hexagonal iron iridium silicide (FeIrSi) (P-62m, no. 189); DFT (r2SCAN); calculated density 11.37 g cm⁻³; E_coh per atom 5.91 eV/atom; total DOS at the Fermi energy 0.40 per eV per atom
trigonal mercury telluride (Hg5Te3) (P3m1, no. 156); DFT (r2SCAN); calculated density 8.33 g cm⁻³; E_coh per atom 1.24 eV/atom; total DOS at the Fermi energy 0.11 per eV per atom
hexagonal cesium chromium fluoride (CsCrF4) (P-62m, no. 189); r²SCAN+rVV10; calculated density 4.32 g cm⁻³; energy relative to competing phases -27 meV/atom; E_coh per atom 4.54 eV/atom
FeSi-type OsSi; DFT-PBEsol; calculated density 13.54 g cm⁻³; mean nearest-neighbour (NN) spacing 2.380 Å; unit-cell parameter a 4.749 Å; mean distance d_avg of the 13 nearest atoms from the Os site 2.718 Å; vs lab value: density 13.704 g/cm³ (X-ray), a = 4.729 Å
TaIrSi (Pnma); DFT-PBE; calculated density 14.88 g cm⁻³; E_coh per atom 7.49 eV/atom; total DOS at the Fermi energy 0.20 per eV per atom
tetragonal Zr-Ru-Os compound Zr4Ru3Os (I4/mmm, no. 139); DFT (r2SCAN); calculated density 10.26 g cm⁻³; energy relative to competing phases 0 meV/atom; E_coh per atom 6.92 eV/atom; total DOS at the Fermi energy 0.23 per eV per atom
orthorhombic osmium germanide (Os2Ge3) (Pbcn, no. 60); r²SCAN+rVV10; calculated density 13.00 g cm⁻³; energy relative to competing phases -1 meV/atom; E_coh per atom 5.94 eV/atom; vs lab value: density 12.82 g/cm³ (orthorhombic, Ru2Si3 type)
rhombohedral barium gadolinium oxide (Ba11Gd4O17) (R-3m, no. 166); DFT (r2SCAN); calculated density 6.63 g cm⁻³; energy relative to competing phases 36 meV/atom; E_coh per atom 5.75 eV/atom
monoclinic lithium barium zirconium fluoride (LiBaZr2F11) (C2/m, no. 12); DFT (r2SCAN); calculated density 3.74 g cm⁻³; energy relative to competing phases 75 meV/atom; E_coh per atom 5.59 eV/atom
Y5AgSn3 (P63/mcm); DFT (r2SCAN); calculated density 6.23 g cm⁻³; energy relative to competing phases 18 meV/atom; E_coh per atom 4.46 eV/atom; total DOS at the Fermi energy 0.65 per eV per atom
LiSc2Ga3 (P63/mmc); DFT (r2SCAN); calculated density 4.79 g cm⁻³; E_coh per atom 3.54 eV/atom; total DOS at the Fermi energy 0.46 per eV per atom
SrMgSi (Pnma); DFT (r2SCAN); calculated density 3.05 g cm⁻³; energy relative to competing phases 12 meV/atom; E_coh per atom 3.19 eV/atom
Pd2Bi2Sb (R3m); DFT (r2SCAN); calculated density 10.06 g cm⁻³; energy relative to competing phases 102 meV/atom; E_coh per atom 3.25 eV/atom; total DOS at the Fermi energy 0.40 per eV per atom
TlMn4AsS3 (Amm2); DFT (r2SCAN); calculated density 4.40 g cm⁻³; energy relative to competing phases 66 meV/atom; E_coh per atom 3.75 eV/atom
orthorhombic zirconium iridium antimonide (ZrIrSb) (Pnma, no. 62); r²SCAN+rVV10; calculated density 11.79 g cm⁻³; energy relative to competing phases 350 meV/atom; E_coh per atom 6.20 eV/atom; total DOS at the Fermi energy 0.12 per eV per atom
Tb2O2ICl (P4mm); optB86b-vdW; calculated density 6.92 g cm⁻³; energy relative to competing phases 25 meV/atom
triclinic As4O4Cl12 (P-1, no. 2); r²SCAN+D4; calculated density 2.80 g cm⁻³
orthorhombic barium strontium titanium oxide (BaSrTi2O6) (Amm2, no. 38); r²SCAN+rVV10; calculated density 5.62 g cm⁻³; energy relative to competing phases 2 meV/atom; E_coh per atom 6.62 eV/atom
cubic chromium titanium nitride (CrTi3N4) (Pm-3m, no. 221); DFT-PBE; calculated density 5.56 g cm⁻³; energy relative to competing phases 21 meV/atom; E_coh per atom 6.53 eV/atom; total DOS at the Fermi energy 0.40 per eV per atom
HoBi (Fm-3m); DFT-PBE; calculated density 9.92 g cm⁻³; energy relative to competing phases -206 meV/atom; total DOS at the Fermi energy 0.148 per eV per atom
TiO(C2O4) (Imm2); r²SCAN+D4; calculated density 2.45 g cm⁻³; energy relative to competing phases 178 meV/atom
trigonal Y2KSbSe2 (P-3m1, no. 164); DFT (r2SCAN); calculated density 4.65 g cm⁻³; E_coh per atom 4.60 eV/atom
2H-WTe2 (P6_3/mmc, no. 194); r²SCAN+rVV10; calculated density 9.46 g cm⁻³; energy relative to competing phases 30 meV/atom; E_coh per atom 4.55 eV/atom; vs lab value: WTe2 (Pmn21): density 9.4 g/cm³
rhombohedral lead hafnium bromide (PbHfBr6) (R-3, no. 148); r²SCAN+rVV10; calculated density 5.63 g cm⁻³; energy relative to competing phases 22 meV/atom; E_coh per atom 3.69 eV/atom
Ta5WTe2 (Pmma); r²SCAN+rVV10; calculated density 13.75 g cm⁻³; energy relative to competing phases 45 meV/atom; E_coh per atom 7.06 eV/atom; total DOS at the Fermi energy 0.50 per eV per atom
gallium nitride (GaN); DFT-PBEsol; calculated density 6.112 g cm⁻³; mean nearest-neighbour (NN) spacing 1.946 Å; unit-cell parameter a 3.183 Å; lattice parameter c 5.186 Å; mean distance d_avg of the 4 nearest atoms from the Ga site 1.948 Å; vs lab value: density 6.15 g/cm³ (wurtzite, 300 K), a = 3.19 Å (300 K)
AuGe (P63/mmc); DFT (r2SCAN); calculated density 11.40 g cm⁻³; energy relative to competing phases 116 meV/atom; E_coh per atom 3.54 eV/atom; total DOS at the Fermi energy 0.32 per eV per atom
triclinic BrCl (P-1, no. 2); r²SCAN+rVV10; calculated density 3.24 g cm⁻³; energy relative to competing phases 113 meV/atom; E_coh per atom 1.42 eV/atom
trigonal Bi4GeTe7 (P3m1, no. 156); r²SCAN+rVV10; calculated density 7.42 g cm⁻³; energy relative to competing phases 12 meV/atom; E_coh per atom 2.87 eV/atom; vs lab value: Bi4GeTe7 (hexagonal, P-3m1): density 7.61 g/cm³
PtS (P42/mmc); r²SCAN+D4; calculated density 10.20 g cm⁻³; energy relative to competing phases -119 meV/atom; vs lab value: density 10.26 g/cm³ (cooperite)
tetragonal chromium iridium boride (Cr2IrB2) (P4/mbm, no. 127); DFT-PBEsol; calculated density 10.86 g cm⁻³; total DOS at the Fermi energy 0.64 per eV per atom
cubic PbCsCl3 (Pm-3m, no. 221); DFT (r2SCAN); calculated density 4.06 g cm⁻³; E_coh per atom 3.25 eV/atom; vs lab value: density 4.168 g/cm³ (cubic perovskite, 323 K, X-ray density)